DFT results

| Formula | Space group | Functional | Result | lab value |
|---|---|---|---|---|
| Sc$_{2}$Ge$_{2}$O$_{7}$ | Fd-3m | DFT-HSE06 | calculated minimum direct band gap 5.71 eV; calculated band gap with SOC 5.60 eV | - |
| Ca2PbO4 | Pbam | DFT-HSE06 | calculated minimum direct band gap 3.02 eV; calculated band gap with SOC 2.76 eV; calculated E$_{g}$^dir (with SOC) 3.03 eV | band gap 2.94 eV (orthorhombic, powder) |
| chalcopyrite MgSiAs$_{2}$ | - | DFT-HSE06 | calculated minimum direct band gap 1.81 eV; calculated band gap with SOC 1.76 eV | band gap 1.83 eV |
| Cs2La2S6U | C2/m | r2SCAN+rVV10 | calculated minimum direct band gap 0.89 eV; calculated band gap with SOC 0.80 eV | - |
| InAsSe3 | R3m | HSE06+D3 | calculated minimum direct band gap 1.20 eV; calculated band gap with SOC 0.84 eV; density 6.21 g/cm3; decomposition energy (negative if stable) 27 meV atom⁻¹ | - |
| CdCe$_{2}$N$_{2}$Se$_{2}$ | P4$_{2}$/nmc | DFT-HSE06 | calculated minimum direct band gap 1.95 eV; density 6.66 g/cm3; decomposition energy (negative if stable) 77 meV atom⁻¹ | - |
| Rb$_{2}$AuHF$_{6}$ | I4/mmm | DFT-r2SCAN | calculated minimum direct band gap 2.58 eV; calculated band gap with SOC 2.54 eV | - |
| Rb3Y2ScTe6 | C2/m | DFT-HSE06 | calculated minimum direct band gap 2.58 eV; calculated band gap with SOC 1.55 eV; calculated E$_{g}$^dir (with SOC) 2.26 eV | - |